Calculated properties

r2SCAN0 gives cubic perovskite PbTiO₃ a calculated smallest direct gap of 3.807 eV. GW (G0W0 from PBE) predicts that zinc blende ZnS (F4̄3m, cubic) (at 1.5 GPa) has a calculated smallest direct gap of 3.454 eV. Measurements on ZnS (zincblende, F-43m) at ambient pressure find a band gap of 3.7 eV (300 K). HSE06 gives CdSnGe2O4 (I4mm) a calculated smallest direct gap of 1.431 eV. AM05 gives tetragonal AlPO₄ (I4̄, tetragonal) (at 8 GPa) a calculated smallest direct gap of 6.558 eV. HSE06@PBE gives cubic Li₂O (Fm3̄m, cubic) (-3% biaxial strain in (001), no Poisson relaxation) a calculated smallest direct gap of 7.611 eV. HSE06 gives monoclinic La₂YLuO₆ (Pm, monoclinic) a calculated smallest direct gap of 5.633 eV. GW (G0W0 from PBE) predicts that CdI2-type HfSe₂ (shear strain of +1.2% between the [112̄0] and [0001] directions) has a calculated smallest direct gap of 2.061 eV. In the lab, unstrained HfSe2 (1T, P-3m1) shows a smallest direct gap of 2.02 eV (reflectivity). r²SCAN predicts that the (11-20) surface of NaYbS2 (R-3m) (7.7 Å film) (remark: 4f levels left out) has a calculated smallest direct gap of 3.011 eV. HSE06 gives a 2D sheet of ScSbTe₃ a calculated smallest direct gap of 1.414 eV. HSE03 gives rhombohedral CdHgS₂ (R3m, rhombohedral) a calculated smallest direct gap of 0.964 eV. PBEsol gives KAs4O6Br (P6/mmm) (on the lattice of KAs4O6Cl) a calculated smallest direct gap of 3.221 eV. LDA predicts that a 2D sheet of BiSbSe₂Te (bilayer, one layer rotated by 180°, Se directly above Te) has a calculated smallest direct gap of 0.595 eV.